DFT results

[r2SCAN shifted to the HSE06 gap] Na2Ca(CO3)2 (R-3): refractive index at 589 nm (across c) = 1.62, refractive index at 589 nm (along c) = 1.47; vs experimental value: Na2Ca(CO3)2 (hexagonal): refractive index 1.504 (single crystal, at 589 nm, along c); Na2Ca(CO3)2 (zemkorite): refractive index 1.535 (at 589 nm, in the basal plane, natural, K-bearing)
[Boltzmann equation in r2SCAN] CuMnO2 (C2/m): share of the lattice thermal conductivity that is tunnelling between modes at 300 K by the Boltzmann equation in r2SCAN = 0.56 %, mean width of the phonons, as a share of their frequency, at 300 K by the Boltzmann equation in r2SCAN = 2.04 %
[DFT-r2SCAN] Tl2MnTe3O12 (R-3m): volume = 13.9 Å³/atom
[DFT-HSE06] K2Li14Zr3O14 (Immm): electronic permittivity = 3.02, refractive index = 1.74, birefringence = 0.040, reflectance below the gap = 0.073, electronic polarisability = 33.7 Å³ per formula unit
[DFT-r2SCAN] Zr2VAg (P4/mmm): resistivity times mean free path along worst axis = 27.6 ×10⁻¹⁶ Ω m²
[r2SCAN+rVV10] K3Ga3As4 (Pnna): energy above hull = 0.0 meV/atom, cohesive energy = 3.00 eV/atom, density = 3.99 g/cm³
[DFT-r2SCAN] Y2Sn5 (Pmmn): resistivity at 300 K (a) = 17 μΩ cm, resistivity at 300 K (b) = 22 μΩ cm, resistivity at 300 K (c) = 82 μΩ cm
[DFT-HSE06] RuGa2 (Fddd): formation energy = -0.56 eV/atom; vs experimental value: formation enthalpy -123 kJ/mol (by direct synthesis calorimetry)
[perturbation theory (r2SCAN)] BaY2Te4 (Pnma): electronic permittivity, as AMSET was given it = 7.5
[r2SCAN+rVV10] BaSnSb2 (I4/mcm): reflectance (450 nm) = 46 %, reflectance (550 nm) = 45 %, reflectance (633 nm) = 46 %, reflectance (650 nm) = 46 %
[r2SCAN+rVV10] C7H14CuN4S2 (P21): elastic constant (C46) = -0.5 GPa
[DFT-r2SCAN] Nb4GeB (P4/mcc): colour CIELAB (L*) = 80, colour CIELAB (a*) = 1, colour CIELAB (b*) = 3, colour CIELAB (C*) = 3
[a hybrid's calculation of manganese's light (HSE06 ΔSCF on r2SCAN+U's structure, scaled to measurement)] Ca2ZnTeO6 (P21/c): energy of Mn²⁺'s emission = 1.886 eV
[r2SCAN+U and HSE06] V2O3F (Imma): highest polar longitudinal frequency = 866 cm-1
[DFT-r2SCAN] Ca3Al2As4 (C2/c): electron Frohlich coupling = 1.68, electron polaron binding = 47 meV, hole Frohlich coupling = 0.804, hole polaron binding = 22 meV, hole polaron mass = 0.37 m_e, mean longitudinal polar phonon = 27 meV
[DFT-HSE06] a-Si-La-Al-O (cation ratio Si:La:Al = 46:43:11) (remark: a learned potential made the glass): calculated gap with tail states = 5.682 eV
[HSE06+D3] orthorhombic La2TiO5: net magnetic moment = 0.00 μB/atom
[MACE-MPA-0 (machine-learned potential)] pyrochlore gadolinium iridate, neutral interstitial O, 44-atom supercell, elemental reference states: formation energy = 1.57 eV
[DFT-r2SCAN] CaRuCu (Imma): width of hyperbolic range = 0.00 eV, mean interband ε2 from 800 to 2500 nm = 25
[MACE-MPA-0 (a learned potential that was trained on PBE), at its own relaxed structure and not DFT's] wurtzite cadmium(II) sulfide: formation energy = -0.64 eV/atom; vs experimental value: formation enthalpy -34.5 kcal/mol, or -0.748 eV/atom (α, wurtzite, 298 K)
[DFT-r2SCAN] La2Rh3Sn5 (Ibam), (101) face, top layer Rh, then Sn: surface energy = 0.92 J/m2
[r2SCAN+U] LaBiZnFeO6 (Pc): elastic constant (C44) = 27.0 GPa, elastic constant (C55) = 52.2 GPa, elastic constant (C66) = 54.6 GPa, elastic constant (C15) = -3.6 GPa, elastic constant (C25) = 0.0 GPa, elastic constant (C35) = 15.1 GPa
[DFT-r2SCAN] KCu2NbS4 (Ama2): bulk modulus = 24 GPa
[r2SCAN+rVV10] Rb4HI2Cl (P2/m): electron density of states mass = 1.0 m_e, effective density of conduction states at 300 K = 2.5e+19 per cm³, distance to the next conduction band = 0.50 eV, hole mass = 11 m_e, hole density of states mass = 9.3 m_e, effective density of valence states at 300 K = 7.1e+20 per cm³
[DFT-PBEsol] La6BiSe8 (Fm-3m): bulk modulus = 64 GPa
[OFR2] ZrTi6Si4 (R-3m): volume = 15.8 Å³/atom
[TASK] Y6WO12 (R-3), +1% strain applied along the [0001] axis (remark: doubtful): hole mass (harmonic mean over directions) = 2.229 m_e
[r2SCAN+U] Na3CrSiO4(CO3) (P21/m): field gradient Vzz (Cr) = -2.66 ×10²¹ V/m², field gradient's asymmetry (Cr) = 0.85, quadrupole coupling size (Cr) = 9.66 MHz, highest NQR line (Cr) = 5.38 MHz, field gradient Vzz (Si) = 0.35 ×10²¹ V/m², field gradient's asymmetry (Si) = 0.86
[r2SCAN+U] BiMnAlO5 (Pbam): calculated least direct gap = 1.32 eV
[DFT-r2SCAN] CdZnTe2 (001)–V3Si interface: interface energy = 1.22 J/m²
[DFT-HSE06] 1T-zirconium diselenide, Nb at the Zr position: transition level above valence band (+1/0) = 0.41 eV, transition level below conduction band (+1/0) = 0.55 eV, transition level above valence band (0/-1) = 0.87 eV, transition level below conduction band (0/-1) = 0.10 eV
[r2SCAN+rVV10 shifted to the HSE06 gap] C8H8N4S (P-1): refractive index at 589 nm (at 9° from b) = 1.62, refractive index at 589 nm (at 23° from a) = 2.02, refractive index at 589 nm (at 23° from c) = 2.29